r²SCAN run on Na₃CuTi₂S₆ [C2/m] finished: mean electron effective mass = 2.10 electron masses
r²SCAN run on Hf₄ZrC₄ [I4/m] finished: states at Fermi level with spin-orbit coupling = 0.21 per eV per atom, cohesive energy with spin-orbit coupling = 7.67 eV/atom
r²SCAN run on Hf₃S₄Se₂, nanosheet finished: calculated band gap = 1.07 eV
r²SCAN run on SrCa₃Ag₄ [P4/mmm] finished: states at the Fermi level per eV per atom of its element (Sr 4d) = 1.17, states at the Fermi level per eV per atom of its element (Ca 3d) = 0.82, states at the Fermi level per eV per atom of its element (Ag 4d) = 0.032
r²SCAN run on Ti₅Ir₆Cu [Immm] finished: bulk modulus = 241 GPa
r²SCAN run on Lu₇ZrNiCuGe₆ [P-1] finished: density = 9.51 g/cm³, energy above competing phases = 103 meV/atom, cohesive energy = 4.99 eV/atom, states at Fermi level = 0.62 per eV per atom
r²SCAN run on InF₃ [Pm-3m] finished: volume = 17.7 Å³ per atom [experimental value: InF3 (R-3c): volume 15.19 Å³/atom (diffraction)]
r²SCAN+rVV10 run on AuTeSe₄ [C2/m] finished: resistivity times mean free path along worst axis = 46.9 ×10⁻¹⁶ Ω m²
r²SCAN run on InS [Pnnm] finished: percent change of axes for 1 percent of volume (a) = 1.00, percent change of axes for 1 percent of volume (b) = -0.06, percent change of axes for 1 percent of volume (c) = 0.06
r²SCAN+rVV10 run on CeSe₄Br₆ [P-1] finished: mean electron effective mass = 11.00 electron masses
r²SCAN+rVV10 run on TiMo₂Te₆ [C2/m] finished: formation energy = -0.41 eV per atom
r²SCAN run on wurtzite ZnO [P63mc], Ga on Zn's site next to Li on Zn's site finished: lowest energy found relative to the nearest pair (charge 0, 4.56 Å apart) = 0.16 eV
r²SCAN with HSE06 band edges run on MgS [F-43m], copper incorporated on the magnesium sublattice (CuMg), at the chemical potential limit most favorable to the defect finished: formation energy with Fermi level at valence band top (charge +1) = 0.26 eV, formation energy with Fermi level at valence band top (charge 0) = 0.95 eV, formation energy with Fermi level at valence band top (charge -1) = 3.05 eV
r²SCAN run on Ca2(Se2O5)(SeO3) [P-1] finished: highest phonon frequency = 927 cm-1, highest longitudinal phonon frequency at gamma = 927 cm-1, mean phonon frequency = 348 cm-1, Debye temperature of the mean phonon frequency = 667 K, widest phonon gap = 87 cm-1, zero point energy = 64.7 meV/atom
r²SCAN run on La2AgAu3 [Fmmm] finished: colour CIELAB (L*) = 78, colour CIELAB (a*) = 2, colour CIELAB (b*) = 7, colour CIELAB (C*) = 8
r²SCAN+rVV10 run on Zr2Se2S [C2/m] finished: elongation of the equilibrium shape = 1.13, flatness of the equilibrium shape = 1.118, share of the equilibrium shape on its main form of face = 32 %, mean surface energy of the equilibrium shape = 0.71 J/m², formation energy of a 5 nm particle = -1.553 eV per atom, sphericity of the equilibrium shape = 0.87
r²SCAN run on Co2Ga3 [P-3m1] finished: density = 8.06 g/cm³, energy above competing phases = 33 meV/atom, cohesive energy = 3.76 eV/atom, states at Fermi level = 0.62 per eV per atom
r²SCAN+rVV10 run on CsMoO₂Cl₃ [Imma] finished: calculated band gap = 1.92 eV
r²SCAN with HSE06's shift run on amorphous Sb₃₀As₂₂Se₃₁Te₁₇ (remark: a learned potential made the glass) finished: refractive index at 1550 nm = 3.920
optB88-vdW run on MnPd [Pm-3m] finished: spin moment of Mn = 3.75 μB [experimental value: MnPd (CuAuI type, P4/mmm): ordered moment 4.4 μB (for Mn, 298 K, neutron diffraction)]
r²SCAN run on SrCuSbOSe₂ [P2₁/m] finished: energy above hull = 0.0 meV/atom, cohesive energy = 3.99 eV/atom, density = 5.82 g/cm³, formation energy with spin-orbit coupling = -1.298 eV/atom
HSE06 run on Rh₃CuIn₄ [P4/mmm] finished: formation energy = -0.49 eV per atom
r²SCAN run on Sr₂MgZn₂ [P4/mbm] finished: formation energy = -0.14 eV per atom
r²SCAN+rVV10 run on C₁₉H₁₅O₂P [P-1] finished: energy above hull = 211 meV/atom, cohesive energy = 5.24 eV/atom, density = 1.40 g/cm³